Simulation summary

Re<sub>2</sub>B in Pnma by PBE => energy of formation -0.2 eV per atom
Sb<sub>2</sub>Se<sub>2</sub>Te in R3m, two-dimensional crystal, 1 monolayer by PBE+D3(BJ) => cleavage energy 0.5 J/m²
InBN<sub>2</sub> in P-4m2, under biaxial strain of -3% in the (001) plane, other dimensions fixed by PBEsol (remark: doubtful) => mean electronic relative permittivity 8.344, long-wavelength refractive index (mean over directions) 2.889
HfLiGe in P4/nmm, (001) face by PBE => surface energy 1.0 J/m²
TiRbI<sub>3</sub> in P6<sub>3</sub>/mmc by r2SCAN+rVV10 => density 4.52 g/cm³, energy above competing phases -4 meV/atom, cohesive energy 3.26 eV/atom
rock-salt PbSe in Fm-3m, at 4 GPa by PBEsol => bulk modulus 71 GPa [expt.: PbSe (Fm-3m) at ambient pressure: bulk modulus = 48.5 GPa]
SnSc<sub>2</sub>H<sub>2</sub> in I4/mmm by r2SCAN => density 5.01 g/cm³, energy above competing phases 1 meV/atom, cohesive energy 3.92 eV/atom, states at Fermi level 0.17 per eV per atom
HfTeS in Cm by r2SCAN+rVV10 => density 6.79 g/cm³, energy above competing phases 19 meV/atom, cohesive energy 5.46 eV/atom
MnCa<sub>2</sub>Ge<sub>2</sub> in I4<sub>1</sub>/amd by r2SCAN => density 4.10 g/cm³, energy above competing phases 21 meV/atom, cohesive energy 3.68 eV/atom, states at Fermi level 0.20 per eV per atom
KBS<sub>3</sub> in P2<sub>1</sub>/c by r2SCAN => density 2.15 g/cm³, energy above competing phases 12 meV/atom, cohesive energy 4.01 eV/atom
ordered Cd<sub>0.5</sub>Hg<sub>0.5</sub>Te in R3m, -0.5% axial strain in the [1-100] direction by LDA => volume 34 Å³ per atom
U4FeSi3 in Cm by r2SCAN => largest atomic moment 2.20 μB, magnetisation 0.04 T, size of the spin polarisation at Fermi level 2 %, lead of parallel spins over the best other order -14.9 meV per magnetic atom
magnesium germanium nitride (MgGeN<sub>2</sub>) in R-3m by HSE06@PBE => computed smallest direct gap 4.106 eV [expt.: MgGeN2 (Pna21): band gap = 4.28 eV (film, optical transmittance)]
hcp Mg in P63/mmc, +4.5% biaxial strain in the (10-10) plane, other dimensions held by PBE => lowest optical phonon at the zone centre (negative if imaginary) 91.69 cm⁻¹
titanium (Ti) in Fm-3m, +0.8% isotropic strain within the (111) plane by PET-OMAD-S (machine-learned potential) => energy relative to the unstrained cell 1.173 meV/atom, mean in-plane stress, positive in tension 1.379 GPa
3R-tantalum disulfide, two-dimensional crystal, 2 layers thick by LDA => cleavage energy 0.3 J/m²
SnY<sub>2</sub>CaC in P4/mmm by r2SCAN => energy of formation -0.7 eV per atom
Sn<sub>2</sub>Ir in Fm-3m by PBE => energy of formation -0.1 eV per atom
cubic Laves phase Ni<sub>2</sub>Hf, Pt substituting for Ni, 1-in-16 replacement by rSCAN => density of states within about 0.4 eV of the Fermi level 0.673 states/eV per atom
GaBPSb in P3m1 by PBEsol (remark: doubtful) => mean electronic relative permittivity 11.47, mean lattice thermal conductivity at 300 K 68.80 W/(m K), lattice thermal conductivity across the c axis at 300 K 76.07 W/(m K), lattice thermal conductivity along the c axis at 300 K 54.26 W/(m K), mean lattice thermal conductivity at 300 K with a single isotope of each element 72.55 W/(m K), long-wavelength refractive index (mean over directions) 3.386
TiO(C2O4) in Immm by r2SCAN+rVV10 => density 2.52 g/cm³, cohesive energy 6.18 eV/atom
AuCsS in Cmcm by HSE06 => energy of formation -0.9 eV per atom
Zr6Ti4Sb7 in P-31m by r2SCAN, from the Fermi surface => mean plasma frequency 2.09 eV
LiC in Immm, at 4 GPa by TASK => computed band gap 4.0 eV
Ti<sub>2</sub>HfCN<sub>2</sub> in P-3m1 by PET-OMat-S (machine-learned potential) => lowest optical phonon at the zone centre (negative if imaginary) 123.3 cm⁻¹
VNbCN in P3m1 by PBE => volume 10 Å³ per atom
Cu<sub>2</sub>O doped to 10^15 cm⁻³ with strontium, grown at 860 °C in 10^0 bar of hydrogen with the anion chemical potential a fraction 1 of the way from the anion-poor to the anion-rich limit, and subsequently annealed at 500 °C by r2SCAN (remark: hydrogen from H2 or its compound with the anion, whichever gives it the lower chemical potential) => log10 of the holes per cm³ 20.23, log10 of the compensating charge per cm³ 15.97
Lu(BF4)F2 in I-4 by r2SCAN => density 4.84 g/cm³, energy above competing phases 33 meV/atom, cohesive energy 5.66 eV/atom
chromium antimonate (CrSbO<sub>4</sub>) in I4<sub>1</sub>md, double counting: following, kelvin: 600 by PBEsol+DMFT at 600 K => magnetic ions' share of the states at the poorer edge of the gap by DMFT, taken as 0 if there is no gap or a wide band sets it 0.0 %
ScBiSe<sub>3</sub> in P2<sub>1</sub>/m, without spin polarization by r2SCAN+rVV10 => density 6.08 g/cm³, cohesive energy 4.14 eV/atom
Al<sub>2</sub>HgS<sub>4</sub> in I-4 by r2SCAN => density 3.99 g/cm³, energy above competing phases -32 meV/atom, cohesive energy 3.77 eV/atom [expt.: density = 4.11 g/cm³ (tetragonal, chalcopyrite type, X-ray density)]
thallium bismuth telluride (TlBiTe<sub>2</sub>) in C2/m by r2SCAN+rVV10 => volume 34 Å³ per atom